Computed values

| Formula | Space group | Method | Remark | Result | lab value |
|---|---|---|---|---|---|
| ZnBiP$_{14}$ | Pnma | DFT-r2SCAN | - | cohesive energy E$_c$ 3.23 eV per atom; D(E$_F$) 0.23 per eV per atom; bare linear specific-heat coefficient γ$_b$ 8.6 mJ/(mol K²); ρ 3.46 g/cm3; SOC-corrected formation energy -0.029 eV per atom | - |
| SrCa$_2$SnSe$_4$ | P2/m | r2SCAN+rVV10 | - | constant-volume heat capacity at 50 K 82.4 J/(mol K); constant-volume heat capacity at 100 K 150.4 J/(mol K); constant-volume heat capacity at 200 K 184.8 J/(mol K); constant-volume heat capacity at 298 K 192.8 J/(mol K); constant-volume heat capacity at 600 K 197.6 J/(mol K); constant-volume heat capacity at 1000 K 199.2 J/(mol K) | - |
| CdCl2-type CdBr2 | R-3m | r2SCAN+rVV10 | - | constant-volume heat capacity at 50 K 38.7 J/(mol K); constant-volume heat capacity at 100 K 61.2 J/(mol K); constant-volume heat capacity at 200 K 70.8 J/(mol K); constant-volume heat capacity at 298 K 72.9 J/(mol K); constant-volume heat capacity at 600 K 74.4 J/(mol K); constant-volume heat capacity at 1000 K 74.7 J/(mol K) | heat capacity = 76.7 J/(mol K) (298 K) |
| Mn$_3$RhS$_6$ | R$\bar{3}$ | DFT-r2SCAN | - | entropy of lattice vibrations at 50 K 22 J/(mol K); entropy of lattice vibrations at 100 K 81 J/(mol K); entropy of lattice vibrations at 200 K 198 J/(mol K); entropy of lattice vibrations at 298 K 284 J/(mol K); entropy of lattice vibrations at 600 K 449 J/(mol K); entropy of lattice vibrations at 1000 K 575 J/(mol K) | - |
| CaPd$_9$Bi$_2$ | P4/mmm | DFT-r2SCAN | - | energy above hull (E$_{hull}$) 13 meV/atom; cohesive energy E$_c$ 3.97 eV per atom; D(E$_F$) 0.26 per eV per atom; bare linear specific-heat coefficient γ$_b$ 7.3 mJ/(mol K²); ρ 11.43 g/cm3; SOC-corrected formation energy -0.305 eV per atom | - |
| LaScNi$_{10}$ | Pmmm | DFT-r2SCAN | - | energy above hull (E$_{hull}$) 13 meV/atom; cohesive energy E$_c$ 4.78 eV per atom; D(E$_F$) 0.72 per eV per atom; bare linear specific-heat coefficient γ$_b$ 20.4 mJ/(mol K²); ρ 8.05 g/cm3 | - |
| ScMoFe | Imma | PBEsol+DMFT | - | γ 14.106 mJ/(mol K²) | - |
| melt-quenched amorphous titanium aluminum oxide (Ti$_{0.83}$Al$_{0.17}$O$_{1.915}$) | - | r2SCAN+rVV10 | a learned potential made the glass | vibrational entropy at 300 K 1.95 k_B per atom; zero-point energy 77.6 meV/atom | - |
| FeGaGe | P4/nmm | PBEsol+DMFT | - | γ 4.569 mJ/(mol K²) | - |
| Sc$_2$SbTe | R$\bar{3}$m | r2SCAN+rVV10 | - | energy above hull (E$_{hull}$) 34 meV/atom; cohesive energy E$_c$ 4.68 eV per atom; D(E$_F$) 0.52 per eV per atom; bare linear specific-heat coefficient γ$_b$ 4.88 mJ/(mol K²); ρ 5.59 g/cm3; SOC-corrected formation energy -1.248 eV per atom | - |
| calcio-olivine (dicalcium silicate) (Ca2SiO4) | - | DFT-r2SCAN | - | bulk modulus K at T = 0 K 94 GPa; bulk modulus K at room temperature 93 GPa; Cp at room temperature 126.7 J/(mol K); mass-specific heat capacity at room temperature 0.736 J g⁻¹ K⁻¹ | heat capacity = 30.27 cal/(mol K) (γ, 298 K); Ca2SiO4 (P21/c): bulk modulus = 103 GPa (powder) |
| Ni$_2$BiTe | Pbcm | DFT-r2SCAN | - | energy above hull (E$_{hull}$) 35 meV/atom; cohesive energy E$_c$ 3.55 eV per atom; D(E$_F$) 0.57 per eV per atom; bare linear specific-heat coefficient γ$_b$ 5.36 mJ/(mol K²); ρ 10.07 g/cm3; SOC-corrected formation energy -0.050 eV per atom | - |
| Rb$_3$Sr$_2$UO$_6$ | C2/m | r2SCAN+U | - | entropy of lattice vibrations at 50 K 42 J/(mol K); entropy of lattice vibrations at 100 K 121 J/(mol K); entropy of lattice vibrations at 200 K 257 J/(mol K); entropy of lattice vibrations at 298 K 358 J/(mol K); entropy of lattice vibrations at 600 K 553 J/(mol K); entropy of lattice vibrations at 1000 K 702 J/(mol K) | - |
| CaLa2Zn2 | P4/mbm | DFT-r2SCAN | - | energy above hull (E$_{hull}$) 46 meV/atom; cohesive energy E$_c$ 2.80 eV per atom; D(E$_F$) 0.87 per eV per atom; bare linear specific-heat coefficient γ$_b$ 10.25 mJ/(mol K²); ρ 5.07 g/cm3 | - |
| Ti$_6$AgIn | Pm$\bar{3}$ | PBEsol+DMFT | - | γ 28.224 mJ/(mol K²) | - |
| MgZrN$_2$ | R$\bar{3}$m | DFT-PBEsol | - | mean coefficient of linear thermal expansion at room temperature 9.036 10⁻⁶/K; thermodynamic Grüneisen parameter γ$_{th}$ at room temperature 1.807; constant-pressure heat capacity (Cp) at room temperature 77.56 J/(mol K); entropy at 298.15 K 66.72 J/(mol K) | - |